r2SCAN predicts that CsSrTeCl (P4/nmm, no. 129) (remark: without LO-TO splitting) has a highest zone-center phonon of 135 cm⁻¹. HSE06 predicts that Cs2LaLuO4 (C2/m, no. 12) has a calculated band gap of 3.88 eV. r2SCAN gives MoAlSi (P4/nmm, no. 129) a largest atomic moment of 0.31 μB, a magnetisation of 0.13 T, a size of the spin polarisation at Fermi level of 10 % and a lead of parallel spins over the best other order of 3 meV per magnetic atom. PBE predicts that Cs2PtCl6 (Fm-3m, no. 225) (+1.5% strain along [001], no Poisson relaxation) has a static dielectric constant of 6.3. r2SCAN gives BaZrB2O6 (Pmn21, no. 31) a density of 4.22 g/cm³, an energy above competing phases of 92 meV/atom and a cohesive energy of 6.80 eV/atom. optB86b-vdW predicts that Ti4CCl4 (P-3m1, no. 164) has a magnetic moment of 0.00 μB per atom. PBEsol predicts that 4H hexagonal Ag has a density of states within about 0.2 eV of the Fermi level of 0.270 states/eV per atom, a mean Fermi velocity of 13.63 10⁵ m/s, a Drude plasma energy (mean over directions) of 9.005 eV, a Drude plasma energy (in the basal plane) of 8.999 eV, a Drude plasma energy (along c) of 9.015 eV and a resistivity times mean free path, ρλ (mean over directions) of 8.453 10⁻¹⁶ Ω m². Experiment gives Ag (Fm-3m) a plasma energy of 9.01 eV (Drude fit by eye to infrared optical constants), a plasma energy of 9 eV and a plasma energy of 9.2 eV (Drude fit with constant interband permittivity). HSE06 predicts that AlTaO4 (C2/m, no. 12) has a volume of 11.7 Å³ per atom. As measured, it has a volume of 11.73 Å³/atom (diffraction). PW91 predicts that HfSiC2 (P-4m2, no. 115) has a volume of 13.2 Å³ per atom. PET-OMAD-S (machine-learned potential) gives LiF (Fm-3m) a volume of 8.0 Å³ per atom. In the lab, it shows a volume of 8.17 Å³/atom (diffraction). r2SCAN predicts that KCdP7 (P321) has a density of 2.47 g/cm³, an energy above competing phases of 25 meV/atom and a cohesive energy of 3.10 eV/atom. PBEsol predicts that Al2PN (R3m) has a formation energy of -0.70 eV per atom.